By experiment, one obtains for LiCdBO3 (P-1, 12 atoms per cell, diffraction) a cell volume V of 131.9 Å³.

Measurements on KCdAu3C6N6 (P312, 17 atoms per cell, 100 K, diffraction) yield a cell volume V of 329.4 Å³.

Measurements on GaSe (hexagonal epsilon-GaSe, P-6m2, 8 atoms per cell, X-ray powder diffraction) yield a cell volume V of 193.1 Å³.

By experiment, one obtains for CuAl2 (stable tetragonal, I4/mcm, 12 atoms per cell) a cell volume V of 178.3 Å³.

Measurements on BiNa3 (Na3As type, P63/mmc, Z = 2) yield a cell volume V of 248.5 Å³.

Measurements on Tb9Sb5O5 (P4/n, Z = 2, 296 K, diffraction) yield a cell volume V of 859.5 Å³.

Measurements on RbSm2CuS4 (Cmcm, 32 atoms per cell, 153 K, X-ray diffraction) yield a cell volume V of 773.4 Å³.

Measurements on C6H9N3O2 (P212121, Z = 4, single crystal, 5 K, single-crystal X-ray diffraction) yield a cell volume V of 698 Å³.